Computed values

## LiHo₃Ge₂O₈F₂ (space group C2/c), substitutional S impurity at the F site (S_F)
r2SCAN with HSE06 band edges results
remark: further charges may be stable
ZPL of the conduction-band-to-defect transition (initial charge state 0): 3.53 eV
structural relaxation energy after a defect of charge 0 captures an electron: 1.22 eV
average phonon energy for electron capture in charge state 0: 52 meV
lower bound to the Huang-Rhys S factor for electron capture at a centre in charge state 0: 23.4
luminescence band maximum for radiative capture of an electron by the defect with charge 0: 2.31 eV

## ordered Sn₀.₁₂₅Ge₀.₅₆₂₅Si₀.₃₁₂₅ (space group Cm)
DFT-PBEsol results
DOS within ~0.4 eV of E_F: 0.100 states/eV per atom

## MnFeAl₁₂ (space group Amm2)
DFT (r2SCAN) results
electronic DOS at the Fermi energy: 0.24 per eV per atom

## KCd(NO₂)₃ (space group R3)
DFT (r2SCAN) results
volume: 14 Å^3/atom
measured: volume 13.80 Å³/atom (diffraction)

## KPbCl3 (space group Pnma)
r2SCAN+rVV10 results
calculated energy gap: 3.2 eV

## NpPt(0 1 0) (space group Cmcm), t_film = 20.6 Å
rMS-RPBEl results
remark: doubtful: it includes the strain energy of another functional's geometry
surface formation energy: 1.0 J m⁻²

## Li₂MnCl₄ (space group I4̄2m), +1.6% isotropic strain within the (001) plane
DFT (LDA) results
volume: 21 Å^3/atom

## ordered Mg₀.₇₅Zn₀.₂₅O (space group Pm3̄m), +2% equibiaxial strain in (001), other strain components zero
DFT (LDA) results
energy difference ΔE with respect to the unstrained lattice: 9.684 meV/atom
average in-plane stress (tensile positive): 7.810 GPa

## BeCdGe₂As₄ (space group I4̄)
DFT (r2SCAN) results
avg. on-site spring constant k of Be: 100 N/m
avg. on-site spring constant k of Cd: 115 N/m
avg. on-site spring constant k of Ge: 182 N/m
avg. on-site spring constant k of As: 166 N/m

## Na₂AsTe₂ (space group P2₁2₁2₁)
hybrid DFT (HSE06) results
calculated energy gap: 1.7 eV

## CsRbGeOSe₂ (space group P1̄)
r2SCAN+rVV10 results
electron effective mass m*: 0.41 mₑ

## ordered AlP₀.₇₅As₀.₂₅ (space group I4̄2m), -1.2% [001] uniaxial strain
GFN1-xTB (tight binding) results
volume: 21 Å^3/atom

## VCr₄Al (space group P4/mmm)
DFT (r2SCAN) results
V-site V_zz: 0.65 ×10²¹ V/m²
asymmetry parameter η of the V EFG tensor: 0.00
V NQCC (absolute value): 0.814 MHz
highest nuclear quadrupole resonance frequency of vanadium: 0.175 MHz
Al-site V_zz: -0.45 ×10²¹ V/m²
asymmetry parameter η of the Al EFG tensor: 0.00

## β-KSiH₃
DFT (r2SCAN) results
lattice vibrational free energy at 50 K: 132 meV/atom
lattice vibrational free energy at 100 K: 129 meV/atom
lattice vibrational free energy at 200 K: 118 meV/atom
lattice vibrational free energy at 298 K: 101 meV/atom
lattice vibrational free energy at 600 K: 22 meV/atom
lattice vibrational free energy at 1000 K: -128 meV/atom

## InGaO₃ II
GLLB-SC results
calculated energy gap: 3.6 eV
measured: InGaO3 (β-Ga2O3 type, C2/m): band gap 3.3 eV (approximate)

## NiPd₁₁Tl₄H₃ (space group Pmmm), double counting: fixed, bands: r2scan, kelvin: 600
r2SCAN+DMFT at 600 K with a fixed double counting, paramagnetic results
paramagnetic DMFT band gap: 0.0 eV